Calculated properties

With r2SCAN, we obtain for neutral Va_Al in Mg3CuAl3Ge2 (#157) (27-atom supercell, elemental reference states) a defect formation enthalpy ΔHf of 0.88 eV. Calculations on BaAu12Ga6 (R-3m) with r2SCAN yield a size of the Ga NMR quadrupolar coupling CQ of 20.8 MHz and a highest-frequency Ga NQR line of 10.6 MHz. With AMSET without the carriers' screening of phonons (r2SCAN's bands fitted to HSE06's, with spin-orbit coupling), we obtain for CdI2-type silicon(IV) sulfide a μp at 600 K from AMSET of 17 cm2/V·s, a Seebeck coefficient calculated with AMSET at 600 K and a hole concentration of 10¹⁹ cm⁻³ of 551 μV/K, a hole mobility μh at 600 K along the second-highest-mobility axis (AMSET) of 21 cm2/V·s, an inverse hole lifetime due to polar phonons in the impurity-free crystal at 600 K of 116.8 per ps, a ratio of POP to total scattering rate for holes in the pristine crystal at T = 600 K of 80 % and a p-type conductivity at p = 10¹⁹ cm⁻³ and 600 K (AMSET) of 19 S/cm. Calculations on Zr2GeSiS2 (#115) with HSE06 yield a calculated Eg of 0.00 eV. Experimentally, unstrained LiNbO3 (R3c) has a volume of 10.62 Å³/atom (diffraction). With PBEsol, we obtain for trigonal lithium metaniobate (biaxially strained by +2% in the (0001) plane) an atomic volume of 10.8 A^3/atom. With r2SCAN with HSE06 band edges, we obtain for Al_Ti in Ruddlesden-Popper Ca3Ti2O7 a ZPL of the conduction-band-to-defect transition (initial charge state 0) of 3.09 eV, a reorganization energy for electron capture by the q = 0 defect of 1.17 eV, a mean phonon energy Eph for capture of an electron by the 0 charge state of 62 meV, a S (Huang–Rhys, lower bound) for e⁻ capture at q = 0 of 18.9, a classical barrier for nonradiative electron capture in the 0 charge state of 0.79 eV and a PL peak position for radiative electron capture by the 0 charge state of 1.92 eV. With r2SCAN, we obtain for MnFeAl12 (010) (#38) (terminated by 4 Al, with MnFeAl4 beneath) a m_loc of the uppermost Mn sites of 2.02 μ_B and a m_loc of the uppermost Fe sites of 0.91 μ_B. Calculations on MgZr2Fe2 (#127) with r2SCAN yield a magnetic moment of 0.70 μ_B/atom. With PBEsol, we obtain for BaLaNb2O6 (P4/mmm) a magnetic moment of 0.00 μ_B/atom. Calculations on CsMnInCl6 (11-20) (#149) (9.8 Å thick) with r2SCAN yield a highest spin moment of any atom of 4.562 μ_B. Calculations on CaZn5 (#191) with r2SCAN yield a mass density of 5.98 g cm⁻³, a signed distance to the hull of all other phases (positive above) of -20 meV atom⁻¹, a cohesion energy of 1.83 eV atom⁻¹ and a density of states at the Fermi level of 0.31 per eV per atom. With r2SCAN, we obtain for Hf3Ti2Zn3 (#71) a second-order elastic constant C44 of 25.1 GPa, a second-order elastic constant C55 of 85.6 GPa and a second-order elastic constant C66 of 83.9 GPa. Calculations on R-3m KPrS2(0001) on I41/amd LuVO4(100) with r2SCAN+rVV10 yield a W_sep of 0.30 J m⁻², a closest atomic contact across the interface of 2.74 Å and an interface dipole potential of -2.62 eV. Experimentally, Nb2C (β) has a formation enthalpy of -195 kJ/mol, or -0.67359 eV/atom (298.15 K). Calculations on Nb2C (Pnma) with PBE+D3 yield a formation energy from the elements of -0.52 eV atom⁻¹. Calculations on ZrTiC2 (#164) with PBEsol yield a lowest Γ-point phonon frequency excluding acoustic modes (imaginary reported as negative) of -188.3 cm-1. With r2SCAN+rVV10, we obtain for Pt2Pd8Sn (001) (#12) (17.8 Å thick) a surface energy of 2.41 J m⁻². Calculations on Y6C2OS3 (#12) with r2SCAN yield an ε″ (interband, 0.5 eV) of 5.1, an ε″ (interband, 0.75 eV) of 1.5, an ε″ (interband, 1 eV) of 1.8, an ε″ (interband, 1.25 eV) of 1.6, an ε″ (interband, 1.5 eV) of 1.7 and an ε″ (interband, 2 eV) of 2.3. Measurements on (NH4)2PdCl6 (Fm-3m) find a density of 2.418 g/cm³ (298 K). With r2SCAN+rVV10, we obtain for (NH4)2PdCl6 (diammonium hexachloropalladate) (#14) a hull distance of 0.0 meV atom⁻¹, a cohesion energy of 3.11 eV atom⁻¹ and a mass density of 2.57 g cm⁻³. Calculations on NbCoGa2 (#123) (uniaxial [100] strain of -1%) with HSE12s (remark: doubtful) yield a strain energy per atom of 0.899 meV atom⁻¹ and a uniaxial stress (tension positive) of -1.763 GPa. Calculations on the (100) surface of TbCoO3 (Pnma) with HSE06, as a correction to r2SCAN+rVV10 (remark: about 0.3 eV more on a face of like energy; 4f levels left out) yield a surface ionization energy (HSE06) of 7.30 eV and a surface electron affinity χ calculated with HSE06 of 4.16 eV. Calculations on ZnIn2GeO6 (#146) with sX-LDA yield a calculated Eg of 3.60 eV. In experiments on TbGa2 (P6/mmm), the formation enthalpy is -216.9 kJ/mol, or -0.7493 eV/atom (high-temperature direct synthesis calorimetry). With r2SCAN, we obtain for TbGa2 (#191) a formation energy from the elements of -0.79 eV atom⁻¹. Calculations on Er3Ga5 (#62) with r2SCAN yield a number of 5d electrons per erbium atom in filled states of 2.2, a band center ε_5d − EF of occupied Er states of -2.11 eV, a number of 4s electrons per gallium atom in filled states of 1.1, a band center ε_4s − EF of occupied Ga states of -6.27 eV, a number of 4p electrons per gallium atom in filled states of 2.1 and a band center ε_4p − EF of occupied Ga states of -2.76 eV. Calculations on NaLi3B2F10 (C2/m) (+1% biaxial strain in the (001) plane, other dimensions held) with HISS yield a lowest Γ-point phonon frequency excluding acoustic modes (imaginary reported as negative) of -86.57 cm-1. With LDA, we obtain for CaYC4 (#65) (uniaxial [001] strain of +3%) a D(E) averaged from about 0.2 eV below to about 0.2 eV above EF of 0.162 states/eV per atom. Calculations on FeCo6Al5 (P-3m1) with r2SCAN yield an average vacancy-set energy of 1.43 eV. With r2SCAN, we obtain for SrPd3AuIn (#187) a Pd–Au nearest-neighbor distance of 2.72 Å, a Pd–In nearest-neighbor distance of 2.72 Å and a Sr–Au nearest-neighbor distance of 3.31 Å. With rVV10, we obtain for an ultrathin sheet of MgSc2Br6 (#12) (1L) a cleavage energy of 0.27 J m⁻². With r2SCAN + SOC, we obtain for p-type conduction in Sr2Si5N8 (#31) a Seebeck coefficient α for a doping density of 1e+18/cm³ at 600 K of 716 μV/K, a Seebeck coefficient α for a doping density of 1e+19/cm³ at 600 K of 518 μV/K, a Seebeck coefficient α for a doping density of 1e+20/cm³ at 600 K of 322 μV/K and a Seebeck coefficient α for a doping density of 1e+21/cm³ at 600 K of 140 μV/K. With r2SCAN, we obtain for ScPdSi (112) (#62) a surface energy of 1.60 J m⁻². With HSE06+BSE, we obtain for Sr2GeO4 (strontium orthogermanate) (#139) (+2% biaxial strain parallel to (001), zero out-of-plane strain) a real part of the complex refractive index at 589 nm with excitonic effects of 2.058. With r2SCAN, we obtain for ScNb5Ru6 (P2/m) an average volume of scandium atoms by Bader partitioning of 9.2 Å^3, an average volume of niobium atoms by Bader partitioning of 13.5 Å^3 and an average volume of ruthenium atoms by Bader partitioning of 18.8 Å^3.